First-principles data

formula; symmetry; case; theory; remark; top zone-centre optical mode [1/cm]; experiment
HgZnSSe; R3m; -; DFT-r2SCAN; without LO-TO splitting; 293; -
Bi3SbS3Te3; Pm; [010] axis strained uniaxially by -1.6%; r2SCAN+D3(BJ); without LO-TO splitting; 239; -
N2SeS2O2; C2/c; under 1.5 GPa pressure; r2SCAN+D3(BJ); without LO-TO splitting; 1212; -
La3Pt4Ge2; C2/m; -; MACE-MPA-0 (machine-learned potential); without LO-TO splitting; 201; -
NaAgF2; P63/mmc; -; DFT-PBEsol; without LO-TO splitting; 385; -
SrAg2Ga; R-3m; [1-100] axis strained uniaxially by -1.6%; SevenNet-0 (machine-learned potential); without LO-TO splitting; 144; -
zinc titanium nitride; I41/amd; -; DFT-PBEsol; without LO-TO splitting; 528; -
zinc telluride; F-43m; [001], [110] shear strain component = +2.25%; DFT (LDA); without LO-TO splitting; 192; unstrained ZnTe (zinc blende, F-43m): highest zone-centre phonon = 177 cm⁻¹ (single crystal, 300 K, off-resonance Raman)
Sn3InN; Pm-3m; -; DFT-PBEsol; without LO-TO splitting; 113; -
KLaSi(CN2)4; P21212; -; DFT-r2SCAN; without LO-TO splitting; 2286; -
CoPt2Cu2Al; Fmm2; -; EAM (force field); "doubtful: it relaxed to a cell whose proportions differ from the given one's by over 8%; without LO-TO splitting"; 367; -
SrLi2SiTe4; I222; -; DFT-PBEsol; without LO-TO splitting; 351; -
orthorhombic CoTe2; Pnnm; -; DFT-r2SCAN; without LO-TO splitting; 219; -
CaMgScWO6; Cm; -; DFT-r2SCAN; without LO-TO splitting; 789; -
B2 ScRh; Pm-3m; -; DFT-r2SCAN; without LO-TO splitting; 195; -
CaAl2B2O7; R32; -; MACE-MPA-0 (machine-learned potential); without LO-TO splitting; 1237; -
Cs2TlCl3; Immm; -; DFT (LDA); without LO-TO splitting; 148; -
NaScO2; R-3m; under 12 GPa pressure; HISS; without LO-TO splitting; 833; -
samsonite (Ag4MnSb2S6); -; -; DFT-r2SCAN; without LO-TO splitting; 342; -
SbAsSe3; P21/m; -; r2SCAN+rVV10; "has imaginary modes; without LO-TO splitting"; 249; -
KB2BiO6; R-3; -; DFT-r2SCAN; without LO-TO splitting; 1219; -
Co2VO3(PO4); Cm; -; r2SCAN+U; without LO-TO splitting; 1051; -
Ge3Sn2S3Se2; R3m; under 2 GPa pressure; DFT-PBEsol; without LO-TO splitting; 249; -
hafnium silicon selenide; P4/nmm; under biaxial strain of +1% in the (100) plane; DFT-PBEsol; without LO-TO splitting; 328; -
barium hexafluoroplumbate; R-3m; using the BaMoF6 cell parameters; WC; without LO-TO splitting; 529; -
BaCo3O6; C2/m; -; r2SCAN+U; without LO-TO splitting; 619; -
SiS2; P3221; at 4.5 GPa; DFT-PBEsol; without LO-TO splitting; 554; SiS2 (bulk chain structure of edge-sharing tetrahedra, Ibam) at ambient pressure: highest zone-centre phonon = 630 cm⁻¹ (Raman)
MgMo2O2(PO4)2; P-1; -; r2SCAN+U; without LO-TO splitting; 1100; -
CsNaGe2H6; Pm; -; DFT-PBEsol; without LO-TO splitting; 1789; -
ordered Ge0.25Si0.75; P2/m; under biaxial strain of -0.5% in the (010) plane; DFT-r2SCAN; without LO-TO splitting; 508; Ge0.25Si0.75 (diamond-type random alloy, Fd-3m): highest zone-centre phonon = 502 cm⁻¹ (film, 300 K, Raman scattering)
SrNiGa6; P4/mmm; -; DFT-PBEsol; without LO-TO splitting; 251; -
β-yttrium borohydride; -; -; DFT-r2SCAN; without LO-TO splitting; 2444; -